DFT results

[r2SCAN meta-GGA] AlTa7N8(100) surface [Fm-3m, no. 225]: surface energy σ = 1.2 J m⁻²
[PET-OMat-S (machine-learned potential)] Ta6Mo [I4/mmm], -4.5% biaxial strain in the (110) plane: strain energy per atom = 55.89 meV per atom, average in-plane stress (σ_xx + σ_yy)/2 (tensile > 0) = -12.96 GPa
[r2SCAN meta-GGA] Sc6Zn5 [Immm, no. 71]: ratio of absorption cross-section to particle volume for a small sphere suspended in water at wavelengths of 400 to 700 nm = 19 μm²/μm³, ratio of absorption cross-section to particle volume for a small sphere suspended in water at wavelengths of 700 to 1350 nm = 7.9 μm²/μm³
[r²SCAN with HSE06 band edges] Ca3Ga2P4 [C2/c, no. 15], V(Ca), 8f (0.12, 0.37, 0.98), growth conditions giving the lowest defect formation energy: defect formation energy at mid-gap = 0.87 eV
[r²SCAN shifted to the HSE06 gap] Ta2O5 [C2/m]: long-wavelength index of refraction = 2.08, electronic contribution to the dielectric constant = 4.31, index of refraction n for 589 nm light = 2.13, birefringence Δn at long wavelengths = 0.252, birefringence at 589 nm = 0.292, V-number = 25 [measured: Ta2O5 (phase not stated): refractive index = 2.24 (single crystal, at 514.5 nm), electronic permittivity = 4.84 (from refractive index squared)]
[r2SCAN meta-GGA] Na5CuAs2 [R-3m, no. 166]: hole eff. mass (directional harmonic avg.) = 0.596 m_0
[HSE06 hybrid DFT] MgRuNi2C [P4/mmm, no. 123]: bulk modulus B = 208 GPa
[r²SCAN+rVV10 with HSE06 band edges] BaGaAlTe4 [P4/nbm, no. 125], Al(Ga), at the chemical potential limit most favorable to the defect: energy of formation for net charge 0 with the electron chemical potential at the VBM = 0.00 eV
[r2SCAN meta-GGA] Gd3Cu4Sn4 [Immm, no. 71]: Gd 5d projected DOS at the Fermi level (states/eV per Gd atom) = 0.35, Gd 4f projected DOS at the Fermi level (states/eV per Gd atom) = 0.023, Cu 3d projected DOS at the Fermi level (states/eV per Cu atom) = 0.068, Sn 5s projected DOS at the Fermi level (states/eV per Sn atom) = 0.011, Sn 5p projected DOS at the Fermi level (states/eV per Sn atom) = 0.18
[r2SCAN meta-GGA] MgMnRhPt [F-43m]: elastic constant C11 = 221 GPa, elastic constant C12 = 121 GPa, elastic constant C44 = 97.2 GPa
[PET-MAD-S 1.6 (machine-learned potential)] CsK2RbAu2P2 [Pm, no. 6], biaxial ε_∥ = +2%, (001) plane: lowest zone-centre optic mode frequency (negative when imaginary) = 37.71 cm⁻¹
[DFT (PBEsol)] TiWNiAl5 [P2, no. 3], +3% uniaxial deformation along [010]: mean atomic volume = 15 A^3/atom
[r2SCAN meta-GGA] La2MgPt3Ge4 [P-4m2, no. 115]: N(E_F) including spin-orbit coupling = 0.39 per eV per atom
[r2SCAN meta-GGA] Ca8Au2Zn [Cm]: enthalpy of formation = -0.3 eV/atom
[r2SCAN meta-GGA] MnGaAl2 [I4/mmm]: modulus of rigidity (G) = 54 GPa, tensile modulus = 135 GPa
[r²SCAN+rVV10] C11H10O3N2S [Cm, no. 8]: effective mass m_n* for electrons 22° away from the c axis = 7.8 m_0, electron effective mass along b = 12 m_0, [101]-direction electron mass = 25 m_0
[r²SCAN+rVV10] Sr3Te2Se [Immm, no. 71]: vibrational Helmholtz energy A_vib at 50 K = 18 meV per atom, vibrational Helmholtz energy A_vib at 100 K = 12 meV per atom, vibrational Helmholtz energy A_vib at 200 K = -17 meV per atom, vibrational Helmholtz energy A_vib at 298 K = -57 meV per atom, vibrational Helmholtz energy A_vib at 600 K = -224 meV per atom, vibrational Helmholtz energy A_vib at 1000 K = -506 meV per atom
[HSE06 hybrid DFT] magnesium metaborate [C2/c, no. 15]: theoretical minimum direct band gap = 8.99 eV
[r²SCAN+U] Na5Co3F14 [P2_1/c, no. 14]: effective DOS N_v (T = 300 K) = 9.4e+20 per cm³, ΔE to next VB (same spin) = 0.00 eV, absolute energy difference between the majority- and minority-spin VBMs = 0.13 eV
[r2SCAN meta-GGA] α-OsP4 [P21/c]: Fröhlich α (electrons) = 0.223, electron polaron binding energy = 7.6 meV, conduction-band polaron mass = 0.53 m_0, ⟨ħω_LO⟩ = 34 meV
[r²SCAN+rVV10] Na8OI3Br3 [R-3m]: 2p orbital population per O atom (occupied states) = 5.4, mean energy of the filled oxygen 2p states measured from the valence band edge = -0.16 eV, 5p orbital population per I atom (occupied states) = 5.7, mean energy of the filled iodine 5p states measured from the valence band edge = -1.72 eV, 4p orbital population per Br atom (occupied states) = 5.7, mean energy of the filled bromine 4p states measured from the valence band edge = -2.50 eV
[r2SCAN meta-GGA] Rb2Mo(IO3)6 [R-3]: mean atomic volume = 16 A^3/atom [measured: volume = 15.86 Å³/atom (diffraction)]
[GFN1-xTB (tight binding)] TaW3S4Se4 [Cm, no. 8], As(Se) (site 4 of 4), 1 out of 8: DOS within ~0.4 eV of E_F = 0.284 states/eV per atom
[r2SCAN meta-GGA] CuRuF7 [Imma, no. 74]: bulk modulus B = 19 GPa